Ca$_2$MgGe$_2$ (P4/mbm, No. 127) was studied in r2SCAN, where its shear modulus equals 38 GPa and its Young's modulus equals 90 GPa.
Rh$_5$CuAl$_6$ (Immm, No. 71) was studied in r2SCAN, where its shear modulus equals 85.0 GPa, its Young's modulus equals 223 GPa, its Poisson ratio equals 0.31, its density equals 7.75 g/cm³, its hydrostatic bulk modulus equals 199 GPa and its universal anisotropy index equals 1.3.
Co$_2$Ni$_5$ (C2/c, No. 15) was studied in r2SCAN, where its shear modulus equals 90.1 GPa, its Young's modulus equals 238 GPa, its Poisson ratio equals 0.32, its density equals 9.23 g/cm³, its hydrostatic bulk modulus equals 222 GPa and its universal anisotropy index equals 0.41.
MgHgSe$_2$ (Pmn2$_1$, No. 31) was studied in r2SCAN+rVV10, where its shear modulus equals 14.2 GPa, its Young's modulus equals 39.0 GPa, its Poisson ratio equals 0.37, its density equals 5.79 g/cm³, its hydrostatic bulk modulus equals 50.8 GPa and its universal anisotropy index equals 0.27.
Within r2SCAN, LaPd$_{12}$ (I4/mmm, No. 139) is found to have a shear modulus of 41.9 GPa, a Young's modulus of 115 GPa, a Poisson ratio of 0.38, a density of 10.9 g/cm³, a hydrostatic bulk modulus of 157 GPa and a universal anisotropy index of 0.47.
Within r2SCAN, BaPtTaO$_6$ (P312, No. 149) is found to have a shear modulus of 29.9 GPa, a Young's modulus of 81.2 GPa, a Poisson ratio of 0.36, a density of 7.19 g/cm³, a hydrostatic bulk modulus of 87.9 GPa and a universal anisotropy index of 2.2.
MgRu2Ge2 (P4/mbm) was studied in r2SCAN, where its shear modulus equals 56.8 GPa, its Young's modulus equals 154 GPa, its Poisson ratio equals 0.35, its density equals 8.31 g/cm³, its hydrostatic bulk modulus equals 176 GPa and its universal anisotropy index equals 2.5.
Within r2SCAN, In$_5$Ga$_2$ (P$\bar{1}$, No. 2) is found to have a shear modulus of 10.1 GPa, a Young's modulus of 27.9 GPa, a Poisson ratio of 0.38, a density of 6.75 g/cm³, a hydrostatic bulk modulus of 39.2 GPa and a universal anisotropy index of 0.66.
K$_2$LiInMo$_3$O$_{12}$ (P2$_1$, No. 4) was studied in r2SCAN, where its shear modulus equals 20.9 GPa, its Young's modulus equals 53.3 GPa, its Poisson ratio equals 0.27, its density equals 3.57 g/cm³, its hydrostatic bulk modulus equals 37.6 GPa and its universal anisotropy index equals 0.72.
AgPdAl$_2$O$_4$ (R$\bar{3}$m, No. 166) was studied in r2SCAN, where its shear modulus equals 74 GPa and its Young's modulus equals 196 GPa.
C9H16B9NO (P-1) was studied in r2SCAN+rVV10, where its shear modulus equals 5.9 GPa, its Young's modulus equals 15.2 GPa, its Poisson ratio equals 0.28, its density equals 1.32 g/cm³, its hydrostatic bulk modulus equals 10.9 GPa and its universal anisotropy index equals 1.3.
Within r2SCAN+U, Ni$_3$(BO$_3$)$_2$ kotoite is found to have a shear modulus of 82.8 GPa, a Young's modulus of 213 GPa, a Poisson ratio of 0.29, a density of 4.86 g/cm³, a hydrostatic bulk modulus of 166 GPa and a universal anisotropy index of 0.24.
Within r2SCAN+rVV10, C$_{16}$H$_{16}$Cl$_2$N$_4$O$_6$ (P$\bar{1}$, No. 2) is found to have a shear modulus of 6.2 GPa, a Young's modulus of 16.4 GPa, a Poisson ratio of 0.33, a density of 1.58 g/cm³, a hydrostatic bulk modulus of 14.2 GPa and a universal anisotropy index of 3.5.
When CdP2 (α, Pna21) is measured, the density is 4.19 g/cm³ (single crystal, directly measured density). Within r2SCAN, CdP$_2$ (P2$_1$/c, No. 14) is found to have a shear modulus of 28.3 GPa, a Young's modulus of 73.2 GPa, a Poisson ratio of 0.30, a density of 4.11 g/cm³, a hydrostatic bulk modulus of 59.2 GPa and a universal anisotropy index of 0.65.
Within r2SCAN, YMo$_2$SiC (Cmcm, No. 63) is found to have a shear modulus of 75.2 GPa, a Young's modulus of 197 GPa, a Poisson ratio of 0.31, a density of 6.61 g/cm³, a hydrostatic bulk modulus of 169 GPa and a universal anisotropy index of 0.87.
V11CrB8 (P2/m) was studied in r2SCAN, where its shear modulus equals 223 GPa, its Young's modulus equals 527 GPa, its Poisson ratio equals 0.18, its density equals 6.00 g/cm³, its hydrostatic bulk modulus equals 275 GPa and its universal anisotropy index equals 0.04.
Within r2SCAN, TiTaO4 (Cmm2) is found to have a shear modulus of 100 GPa and a Young's modulus of 260 GPa.
NaLa$_2$TaO$_6$ (P2$_1$/c, No. 14) was studied in r2SCAN, where its shear modulus equals 56 GPa and its Young's modulus equals 143 GPa.
Within r2SCAN+U, MnFeF4 (P21/c) is found to have a shear modulus of 31.1 GPa, a Young's modulus of 84.6 GPa, a Poisson ratio of 0.36, a density of 4.06 g/cm³, a hydrostatic bulk modulus of 99.3 GPa and a universal anisotropy index of 2.2.
Within r2SCAN+rVV10, pyrite-type CdSe$_2$ is found to have a shear modulus of 23 GPa and a Young's modulus of 60 GPa.
NiCuGa (Cm, No. 8) was studied in r2SCAN, where its shear modulus equals 38.6 GPa, its Young's modulus equals 108 GPa, its Poisson ratio equals 0.39, its density equals 8.98 g/cm³, its hydrostatic bulk modulus equals 168 GPa and its universal anisotropy index equals 28.
Within r2SCAN, BaRuN$_3$ (Cmcm, No. 63) is found to have a shear modulus of 35.8 GPa, a Young's modulus of 94.9 GPa, a Poisson ratio of 0.33, a density of 5.82 g/cm³, a hydrostatic bulk modulus of 90.6 GPa and a universal anisotropy index of 0.71.
Within r2SCAN, Sc$_2$TaIr$_9$ (P4/mmm, No. 123) is found to have a shear modulus of 153 GPa, a Young's modulus of 391 GPa, a Poisson ratio of 0.27, a density of 18.5 g/cm³, a hydrostatic bulk modulus of 288 GPa and a universal anisotropy index of 0.71.
Within r2SCAN+U, Ba$_2$Mn(HPO$_4$)$_2$(H$_2$PO$_4$)$_2$ (P2$_1$/c, No. 14) is found to have a shear modulus of 27.2 GPa, a Young's modulus of 71.0 GPa, a Poisson ratio of 0.31, a density of 3.61 g/cm³, a hydrostatic bulk modulus of 58.4 GPa and a universal anisotropy index of 0.48.
K$_6$CdTe$_4$ (P6$_3$mc, No. 186) was studied in r2SCAN+rVV10, where its shear modulus equals 7.1 GPa, its Young's modulus equals 18.5 GPa, its Poisson ratio equals 0.30, its density equals 3.29 g/cm³, its hydrostatic bulk modulus equals 13.5 GPa and its universal anisotropy index equals 1.3.
Sr$_2$GaVO$_6$ (Fm$\bar{3}$m, No. 225) was studied in r2SCAN, where its shear modulus equals 109 GPa, its Young's modulus equals 273 GPa, its Poisson ratio equals 0.25, its density equals 5.72 g/cm³, its hydrostatic bulk modulus equals 185 GPa and its universal anisotropy index equals 0.14.
Within r2SCAN, BaAl4O7 (Pnma) is found to have a shear modulus of 35.1 GPa, a Young's modulus of 81.1 GPa, a Poisson ratio of 0.15, a density of 3.66 g/cm³, a hydrostatic bulk modulus of 38.0 GPa and a universal anisotropy index of 0.36.
Within r2SCAN, HfZrSb (Pnma, No. 62) is found to have a shear modulus of 53 GPa and a Young's modulus of 140 GPa.
Experimentally, TiSi2 (Fddd) has a shear modulus of 116.9 GPa (single crystal, Hill average of Nakamura's measured elastic constants) and a Young's modulus of 270 GPa (orthorhombic). C54 TiSi$_2$ (Fddd, No. 70) was studied in r2SCAN, where its shear modulus equals 122 GPa and its Young's modulus equals 288 GPa.
ReGe$_{53}$ (F$\bar{4}$3m, No. 216) was studied in r2SCAN, where its shear modulus equals 51 GPa and its Young's modulus equals 123 GPa.
SrSc$_2$Ni$_9$ (R$\bar{3}$m, No. 166) was studied in r2SCAN, where its shear modulus equals 60.8 GPa, its Young's modulus equals 160 GPa, its Poisson ratio equals 0.31, its density equals 7.17 g/cm³, its hydrostatic bulk modulus equals 143 GPa and its universal anisotropy index equals 0.37.
Within r2SCAN+rVV10, Ga4SnSb2Se (I-42m) is found to have a shear modulus of 31 GPa and a Young's modulus of 79 GPa.